Experiment gives CsSm2Ag3Te5 (Cmcm, 44 atoms per cell, 293 K, diffraction) a unit cell volume of 1388 Å³.
Experiment gives SrCu2B2O6 (I4/mcm, 44 atoms per cell, diffraction) a unit cell volume of 539.1 Å³.
Experiment gives Ba4NbIr3O12 (12L hexagonal quadruple perovskite, R-3m, hexagonal axes, Z = 3, 300 K, hexagonal setting, powder XRD) a unit cell volume of 824.3 Å³.
Experiment gives LiInTe2 (chalcopyrite, I-42d, Z = 4) a unit cell volume of 514.8 Å³.
Experiments find that UCo2 (Fd-3m, 24 atoms per cell) has a unit cell volume of 341.5 Å³.
Experiments find that YbAlRh (Pnma, 12 atoms per cell, 293 K, diffraction) has a unit cell volume of 220.2 Å³.
Experiments find that NbB2 (C32 (AlB2 type), P6/mmm, 3 atoms per cell) has a unit cell volume of 27.39 Å³.
Experiment gives InP3 (R-3m, hexagonal axes, 24 atoms per cell, diffraction) a unit cell volume of 475 Å³.
Experiment gives BaMoO4 (tetragonal, I41/a, Z = 4) a unit cell volume of 399.2 Å³.
Experiments find that Zr6CoSb2 (P-62m, 9 atoms per cell, polycrystal, powder X-ray diffraction) has a unit cell volume of 190.1 Å³.
Experiments find that Cs4Co3F10 (Cmce, 68 atoms per cell, 293 K, diffraction) has a unit cell volume of 1253 Å³.
Experiment gives C13H6F4O4S (P212121, 112 atoms per cell, single crystal, 120 K, single-crystal X-ray diffraction) a unit cell volume of 1220 Å³.
Experiment gives Ag3PO4 (P-43n, Z = 2, diffraction structure determination) a unit cell volume of 216.4 Å³.
Experiments find that YbH2ClO2 (Pnma, 24 atoms per cell, 140 K, diffraction) has a unit cell volume of 279.6 Å³.
Experiment gives MgCe (CsCl type, Pm-3m, 2 atoms per cell, X-ray diffraction) a unit cell volume of 59.87 Å³.
Experiments find that La5Sn4 (Pnma, Z = 4, diffraction) has a unit cell volume of 1182 Å³.
Experiments find that CsUAgSe3 (Cmcm, 24 atoms per cell, 153 K, diffraction) has a unit cell volume of 716.5 Å³.
Experiments find that CuCe3SiS7 (hexagonal, P63, 24 atoms per cell, single crystal) has a unit cell volume of 521.5 Å³.
Experiments find that AlAs (F-43m, Z = 4) has a unit cell volume of 180.4 Å³.
Experiments find that Bi2SeO2 (I4/mmm, 10 atoms per cell, diffraction) has a unit cell volume of 184.9 Å³.
Experiments find that Pa (α, I4/mmm, 2 atoms per cell, 298 K) has a unit cell volume of 49.74 Å³.
Experiments find that Nd3InN (Pm-3m, 5 atoms per cell, diffraction) has a unit cell volume of 123.5 Å³.
Experiment gives Fe3BO6 (Pnma, Z = 4, diffraction) a unit cell volume of 382.8 Å³.
Experiment gives C6H9N4O3 (P-1, 44 atoms per cell, 294 K, diffraction) a unit cell volume of 413.5 Å³.